Calculated properties

Formula	Symmetry	Case	expt.	Functional	Remark	Result
Bi2Ta3S6	P63/mcm	-	-	r²SCAN+rVV10	-	atomic volume 22.4 Å^3/atom
Ruddlesden–Popper Sr3Ti2O7	I4/mmm	-	volume = 12.92 Å³/atom (diffraction)	B3LYP	-	atomic volume 13.2 Å^3/atom
V6Ge2P	P-62m	-	-	r2SCAN meta-GGA	-	CIE 1976 lightness 80; redness (a*) 1; colour coordinate b* 4; C* (CIELAB color) 4
Pd5Zn2In2(0001) slab	P-3m1	-	-	r2SCAN meta-GGA	-	work function 4.43 eV
LiTlNd2Mo4O16	C2/c	neodymium antisite on the lithium site (NdLi)	-	r²SCAN with HSE06 band edges	further charges may be stable	ZPL for capture of a valence-band hole (initial charge state +1) 3.01 eV; lattice relaxation energy for hole capture by the +1 charge state 0.45 eV; average phonon energy ⟨ħω⟩ for hole trapping at a defect of charge +1 86 meV; Huang–Rhys factor (lower bound) for hole capture in the +1 charge state 5.2; crossing-point barrier for nonradiative multiphonon hole capture by the center in charge state +1 3.71 eV; photoluminescence peak energy for radiative recombination of a valence-band hole with the defect in charge state +1 2.57 eV
H as an interstitial at the interface of Ti5Si3(10-11) on Si(001)	-	1.69×10¹⁴ per cm²	-	HSE06 hybrid DFT	the contact is strongly strained; an idealized interface; the same calculation in r2SCAN failed its lab check	segregation energy from bulk Si -2.51 eV; E_seg (relative to bulk Ti5Si3) -0.05 eV; partitioning energy (bulk Ti5Si3 minus bulk Si) -2.46 eV
C16H12MnN2O4	P-1	-	-	r²SCAN+rVV10	-	⟨V_Bader⟩(N) 14.1 Å3; ⟨V_Bader⟩(H) 5.7 Å3; ⟨V_Bader⟩(Mn) 10.2 Å3; ⟨V_Bader⟩(C) 9.9 Å3; ⟨V_Bader⟩(O) 14.8 Å3
CdMn7O12	Im-3	-	-	r²SCAN+U	-	bare plasma frequency ωpl 2.78 eV; root mean square (RMS) electron velocity on the Fermi surface 4.92 ×10⁵ m/s; ρ0 × λ 31.6 ×10⁻¹⁶ Ω m²; degree of spin polarization of the current 100 %
La2YScSe6	P2_1/c	-	-	r²SCAN and r²SCAN+rVV10	-	static dielectric constant κ 20.2
LuSb2O4Cl	P4/mmm	(100)-plane biaxial strain: +2.4%	-	MS0	-	atomic volume 15.8 Å^3/atom
Ti3Pt3PbSi2	Imm2	-	-	rev-vdW-DF2	-	atomic volume 18.4 Å^3/atom
InGa5Bi6	P3m1	-	-	r²SCAN+D3(BJ)+SOC	-	E_f 0.02 eV per atom